Computed values

## CdPtF6 (R-3)
PBEsol results
lowest optical phonon at the zone centre (negative if imaginary): 112.9 cm⁻¹
mean linear thermal expansion coefficient at 300 K: 16.00 10⁻⁶/K
mean Grüneisen parameter at 300 K: 0.530
heat capacity at constant pressure at 300 K: 167.44 J/(mol K)
entropy at 298.15 K: 215.12 J/(mol K)

## NaCl-type AgCl, pressure: 6 GPa
PBEsol results
mean linear thermal expansion coefficient at 300 K: 13.52 10⁻⁶/K
mean Grüneisen parameter at 300 K: 1.643
heat capacity at constant pressure at 300 K: 49.06 J/(mol K)
entropy at 298.15 K: 87.14 J/(mol K)
experiment: AgCl (Fm-3m) at ambient pressure: Grüneisen parameter 2.08, heat capacity 50.8 J/(mol K) (298.15 K, evaluated compilation); AgCl (chlorargyrite, Fm-3m) at ambient pressure: standard entropy 96.25 J/(mol K) (298 K); AgCl (cubic, Fm-3m) at ambient pressure: linear thermal expansion coefficient 30 10⁻⁶/K